compound  symmetry  system  experiment  functional  result
ZrGeTe3Se  No. 36  -  -  hybrid DFT (HSE06)  calculated minimum direct band gap 0.99 eV; calculated energy gap including spin-orbit interaction 0.82 eV; calculated spin-orbit-corrected direct band-gap energy 0.90 eV
β-GaS  No. 194  on the r2SCAN+rVV10 structure  smallest direct gap = 3.1 eV (hexagonal layered)  G₀W₀@r2SCAN, plus r2SCAN's shift by spin-orbit coupling  calculated minimum direct band gap 3.13 eV
T′-La2CuO4  I4/mmm  -  -  r2SCAN+U  calculated minimum direct band gap 1.05 eV
Ba2AtBr3  No. 115  -  -  hybrid DFT (HSE06)  calculated minimum direct band gap 4.82 eV; calculated energy gap including spin-orbit interaction 4.09 eV; calculated spin-orbit-corrected direct band-gap energy 4.18 eV
K2ZnZr2F12·6H2O  No. 14  -  -  hybrid DFT (HSE06)  calculated minimum direct band gap 7.58 eV; calculated energy gap including spin-orbit interaction 7.58 eV
spinel ZnCo2O4  -  on the r2SCAN+U structure  ZnCo2O4 (Fd-3m): optical gap = 2.26 eV (film, optical transmission)  LAK  calculated minimum direct band gap 2.12 eV
C14H23NO2  No. 2  -  -  hybrid DFT (HSE06)  calculated minimum direct band gap 6.17 eV; calculated energy gap including spin-orbit interaction 6.00 eV
CsNaHgSe  No. 129  -  -  hybrid DFT (HSE06)  calculated minimum direct band gap 0.88 eV; calculated energy gap including spin-orbit interaction 0.19 eV; calculated spin-orbit-corrected direct band-gap energy 0.76 eV
C16H12Mn3N2O16  No. 2  -  -  r2SCAN+rVV10  calculated minimum direct band gap 1.10 eV
YIn3Np2Te6  C2/m  -  -  hybrid DFT (HSE06)  calculated minimum direct band gap 1.14 eV
LiTl2RhCl6  No. 164  -  -  hybrid DFT (HSE06)  calculated minimum direct band gap 3.15 eV; calculated energy gap including spin-orbit interaction 2.98 eV; calculated spin-orbit-corrected direct band-gap energy 3.13 eV
RbMoO2(AsO4)  No. 70  -  -  hybrid DFT (HSE06)  calculated minimum direct band gap 4.20 eV; calculated energy gap including spin-orbit interaction 4.20 eV